When cubic TiFeRhGa [F-43m] is calculated with r2SCAN, the Fermi-level DOS projected onto Ti 3d orbitals (per eV per Ti atom) is 0.037, the Fermi-level DOS projected onto Fe 3d orbitals (per eV per Fe atom) is 0.080, the Fermi-level DOS projected onto Rh 4d orbitals (per eV per Rh atom) is 0.050, the Fermi-level DOS projected onto Ga 4s orbitals (per eV per Ga atom) is 0.001 and the Fermi-level DOS projected onto Ga 4p orbitals (per eV per Ga atom) is 0.021. We ran r2SCAN on shandite-type Ni3In2S2 and found that its density of states at the Fermi level is 0.42 per eV per atom. When rocksalt LiCl is calculated with phonons at Γ and the response to a field (r2SCAN), the low-frequency dielectric constant used as input to AMSET is 12.3 and the effective phonon energy for polar optical scattering is 50 meV. When monoclinic Ba6Sb2NSe [P21/c] is calculated with r2SCAN+rVV10, the Fermi-level DOS projected onto Ba 5d orbitals (per eV per Ba atom) is 0.47, the Fermi-level DOS projected onto Sb 5s orbitals (per eV per Sb atom) is 0.016, the Fermi-level DOS projected onto Sb 5p orbitals (per eV per Sb atom) is 0.12, the Fermi-level DOS projected onto N 2p orbitals (per eV per N atom) is 0.028 and the Fermi-level DOS projected onto Se 4p orbitals (per eV per Se atom) is 0.032. We ran PET-OMat-S (machine-learned potential) on tetragonal InN [P42/mnm] ((001)-plane biaxial strain: -1.5%) and found that its cell volume per atom is 16.5 Å3/atom. When unstrained InN (P63mc) is measured, the volume is 15.39 Å³/atom (diffraction). When orthorhombic LaCrB4 [Pbam] is calculated with r2SCAN with spin–orbit coupling, the mL(Cr) with spins along the a direction is -0.022 μ_B and the orbital magnetic moment of chromium with spins along the b axis is -0.022 μ_B. When hexagonal IrNi5 [P-62m] is calculated with PBEsol+DMFT, the maximum dynamically screened moment of a d shell in the paramagnetic state is 0.285 μ_B, the highest instantaneous on-site magnetic moment of the d electrons is 1.061 μ_B and the quasi-particle mass in units of the bare band mass is 1.750. When rhombohedral CaLa2HfO6 [R3] is calculated with r2SCAN, the bulk modulus is 115 GPa. We ran r2SCAN on Sn substituting for Ga (site 1 of 2) in SrGa4O7 [C2/c] (1 in 8) and found that its substitution energy E_sub is 2.64 eV. We ran r2SCAN+U on orthorhombic Cs3CrF7 [Pbam] and found that its B/G is 2.83, its longitudinal acoustic velocity is 2.94 km/s, its speed of sound (transverse waves) is 1.44 km/s, its mean sound speed is 1.62 km/s, its θD is 178 K and its κph,min is 0.44 W/m·K. We ran HSE06 on KVP2S7 [C2] and found that its computed direct gap Eg^dir is 2.45 eV. When monoclinic Sr2PtHfO6 [C2/m] is calculated with r2SCAN, the mean longitudinal optical phonon energy is 60 meV. We ran WC on trigonal MgGeZnSe3 [P3m1] (at 1.5 GPa) and found that its cell volume per atom is 19.8 Å3/atom. When Rb2HfMoN4 [I-4] is calculated with r2SCAN, the electron effective mass m* is 0.76 m_0. When rhombohedral ordered Ge0.5Si3.5C [R3m] is calculated with OFR2, the electronic density of states near the Fermi level (within about 0.2 eV) is 0.078 states/eV per atom. When tetragonal HfSb2 [I4/mmm] is calculated with MS1, the computed Eg is 0.00 eV.